Q: What does r2SCAN meta-GGA give for trigonal BiTiTaO6 [P-31c] (remark: has imaginary modes)?
A: The high-frequency dielectric constant is 5.83, the RI is 2.42, the optical anisotropy Δn is 0.103, the sub-bandgap reflectance is 0.172, the electronic polarizability α_e is 17.2 Å³ per formula unit and the highest polar LO phonon frequency is 709 cm^-1.

Task: estimate the HSE06 hybrid DFT result for monoclinic NaZnZr2F11 [C2/m].
Answer: high-frequency dielectric constant 2.13, RI 1.46, optical anisotropy Δn 0.016, sub-bandgap reflectance 0.035 and electronic polarizability α_e 13.9 Å³ per formula unit

Q: What does r2SCAN meta-GGA give for monoclinic aluminum orthophosphate [P21]?
A: The high-frequency dielectric constant is 2.10, the ε_0 − ε_∞ is 1.71, the RI is 1.45, the optical anisotropy Δn is 0.003, the sub-bandgap reflectance is 0.033 and the electronic polarizability α_e is 5.88 Å³ per formula unit.
Experimentally, AlPO4 (P3221) has an electronic permittivity of 2.32 (in the basal plane, optical value quoted from Weber's handbook). Experimentally, AlPO4 (berlinite, P3121) has a refractive index of 1.524 (at 589 nm).

Task: estimate the r2SCAN meta-GGA result for Cd2SiO4 [Fddd].
Answer: high-frequency dielectric constant 3.67, ε_0 − ε_∞ 7.11, RI 1.92, optical anisotropy Δn 0.072, sub-bandgap reflectance 0.099 and electronic polarizability α_e 9.85 Å³ per formula unit
In experiments on it, the size of the birefringence is 0.014 (at 589 nm).

Q: What does r2SCAN meta-GGA give for triclinic Rb3ReO5 [P-1]?
A: The high-frequency dielectric constant is 2.64, the lowest zone-centre optical mode frequency is 20 cm^-1 and the max. Gamma-point phonon frequency (incl. LO/TO splitting) is 883 cm^-1.

Task: estimate the RPBE result for orthorhombic perovskite samarium scandium oxide.
Answer: high-frequency dielectric constant 4.79

Task: estimate the r2SCAN meta-GGA result for cubic sodium hexafluoroarsenate(V) [Fm-3m] (remark: has imaginary modes).
Answer: high-frequency dielectric constant 1.70, RI 1.30, optical anisotropy Δn 0.000, sub-bandgap reflectance 0.017, electronic polarizability α_e 5.81 Å³ per formula unit and highest polar LO phonon frequency 748 cm^-1

Task: estimate the r2SCAN meta-GGA result for Cu2MgF8 [P21/c].
Answer: high-frequency dielectric constant 2.81, ε_0 − ε_∞ 2.27, RI 1.68, optical anisotropy Δn 0.333, sub-bandgap reflectance 0.064 and electronic polarizability α_e 11.7 Å³ per formula unit

Q: What does r2SCAN and r2SCAN+rVV10 give for monoclinic Ba2GeS4 [P21/m]?
A: The high-frequency dielectric constant is 4.70, the ε_0 − ε_∞ is 7.96, the RI is 2.17, the optical anisotropy Δn is 0.046, the sub-bandgap reflectance is 0.136 and the electronic polarizability α_e is 25.2 Å³ per formula unit.

Task: estimate the r2SCAN and r2SCAN+rVV10 result for monoclinic BiAsSe3 [P21/m] (remark: has imaginary modes).
Answer: high-frequency dielectric constant 13.3, RI 3.65, optical anisotropy Δn 0.986, sub-bandgap reflectance 0.325, electronic polarizability α_e 29.6 Å³ per formula unit and highest polar LO phonon frequency 266 cm^-1

Q: What does HSE06 hybrid DFT give for monoclinic BaCo2Si2O7 [C2/c]?
A: The high-frequency dielectric constant is 3.03, the RI is 1.74, the optical anisotropy Δn is 0.027, the sub-bandgap reflectance is 0.073 and the electronic polarizability α_e is 15.4 Å³ per formula unit.